We ran r²SCAN on Co2 In1 Sc8 in Imm2, #44 and found that its electric field gradient Vzz at Co is 3.65 ×10²¹ V/m², its asymmetry parameter of the electric field gradient at Co is 0.70, its abs(CQ) for Co is 37.1 MHz, its Co NQR frequency ν_NQR (highest line) is 7.54 MHz, its electric field gradient Vzz at In is -6.63 ×10²¹ V/m² and its asymmetry parameter of the electric field gradient at In is 0.73.

In the lab, Tc2 Zr1 (P63/mmc) shows a volume of 17.01 Å³/atom (diffraction). When Tc2 Zr1 in Fd-3m, #227 is calculated with r²SCAN, the volume is 17.0 Å³ per atom.

When antisite rubidium on the copper sublattice in Cu2 Rb1 S4 V1 in Ama2, #40 (lattice site 4a (0 0 0.26), growth environment most favourable for its incorporation) is calculated with r2SCAN with HSE06 band edges, the formation energy E_f of the defect with charge 0 for a Fermi level at the top of the valence band is 1.43 eV.

When Ca1 Tl3 in Pm-3m, #221 is calculated with r²SCAN, the stiffness coefficient c11 is 54.1 GPa, the stiffness coefficient c12 is 28.4 GPa and the stiffness coefficient c44 is 17.1 GPa.

When C3H5As3O8 in Cmc21 is calculated with SevenNet-l3i5+D3(BJ) (machine-learned potential), the volume is 11.1 Å³ per atom.

We ran r²SCAN on Au8 Sn2 Zn1 in C2/m, #12 and found that its avg. Bader charge (Au) is -0.29 e, its avg. Bader charge (Zn) is 0.69 e and its avg. Bader charge (Sn) is 0.83 e.

When Ni3AgN in Pm-3m (-3% biaxial strain in the (001) plane) is calculated with PBEsol, the calculated VBM–CBM gap is 0.00 eV.

We ran rMS-RPBEl on C4 Nb1 W3 in Fmm2, #42 and found that its density of states N(E) averaged over approximately EF ± 0.2 eV is 0.350 states/eV per atom.